First-principles data

monoclinic Cr$_{3}$(PO$_{4}$)$_{2}$ (#14); r2SCAN+U; molar heat capacity at constant volume at 50 K: 29 J/(mol K); molar heat capacity at constant volume at 100 K: 87 J/(mol K); molar heat capacity at constant volume at 200 K: 168 J/(mol K); molar heat capacity at constant volume at 298 K: 217 J/(mol K); molar heat capacity at constant volume at 600 K: 283 J/(mol K); molar heat capacity at constant volume at 1000 K: 308 J/(mol K)
BaPd(SeO3)2 (C2/c); r2SCAN; molar heat capacity at constant volume at 50 K: 57 J/(mol K); molar heat capacity at constant volume at 100 K: 106 J/(mol K); molar heat capacity at constant volume at 200 K: 162 J/(mol K); molar heat capacity at constant volume at 298 K: 194 J/(mol K); molar heat capacity at constant volume at 600 K: 231 J/(mol K); molar heat capacity at constant volume at 1000 K: 242 J/(mol K)
rhombohedral KScS$_{2}$ (#166); r2SCAN; molar heat capacity at constant volume at 50 K: 19.2 J/(mol K); molar heat capacity at constant volume at 100 K: 54.4 J/(mol K); molar heat capacity at constant volume at 200 K: 83.6 J/(mol K); molar heat capacity at constant volume at 298 K: 92.0 J/(mol K); molar heat capacity at constant volume at 600 K: 97.6 J/(mol K); molar heat capacity at constant volume at 1000 K: 99.2 J/(mol K)
columbite CuNb$_{2}$O$_{6}$; r2SCAN; molar heat capacity at constant volume at 50 K: 20.7 J/(mol K); molar heat capacity at constant volume at 100 K: 66.6 J/(mol K); molar heat capacity at constant volume at 200 K: 134.1 J/(mol K); molar heat capacity at constant volume at 298 K: 169.2 J/(mol K); molar heat capacity at constant volume at 600 K: 207.0 J/(mol K); molar heat capacity at constant volume at 1000 K: 217.8 J/(mol K)
monoclinic Nb$_{2}$NiSe$_{2}$S$_{4}$ (#12); r2SCAN+rVV10; molar heat capacity at constant volume at 50 K: 41.4 J/(mol K); molar heat capacity at constant volume at 100 K: 107.1 J/(mol K); molar heat capacity at constant volume at 200 K: 176.4 J/(mol K); molar heat capacity at constant volume at 298 K: 200.7 J/(mol K); molar heat capacity at constant volume at 600 K: 217.8 J/(mol K); molar heat capacity at constant volume at 1000 K: 222.3 J/(mol K)
cubic RuTe$_{2}$; r2SCAN; molar heat capacity at constant volume at 50 K: 18.6 J/(mol K); molar heat capacity at constant volume at 100 K: 47.7 J/(mol K); molar heat capacity at constant volume at 200 K: 66.3 J/(mol K); molar heat capacity at constant volume at 298 K: 70.8 J/(mol K); molar heat capacity at constant volume at 600 K: 73.8 J/(mol K); molar heat capacity at constant volume at 1000 K: 74.4 J/(mol K) [measured: heat capacity 72.42 J/(mol K) (powder, 298.15 K, adiabatic calorimetry)]
tetragonal Ca$_{3}$Co(SeO$_{3}$)$_{4}$ (#88); r2SCAN+U; molar heat capacity at constant volume at 50 K: 98 J/(mol K); molar heat capacity at constant volume at 100 K: 202 J/(mol K); molar heat capacity at constant volume at 200 K: 320 J/(mol K); molar heat capacity at constant volume at 298 K: 384 J/(mol K); molar heat capacity at constant volume at 600 K: 460 J/(mol K); molar heat capacity at constant volume at 1000 K: 484 J/(mol K)
sodalite-type Cd$_{4}$Al$_{6}$O$_{12}$Te; r2SCAN; molar heat capacity at constant volume at 50 K: 90 J/(mol K); molar heat capacity at constant volume at 100 K: 191 J/(mol K); molar heat capacity at constant volume at 200 K: 324 J/(mol K); molar heat capacity at constant volume at 298 K: 409 J/(mol K); molar heat capacity at constant volume at 600 K: 518 J/(mol K); molar heat capacity at constant volume at 1000 K: 552 J/(mol K)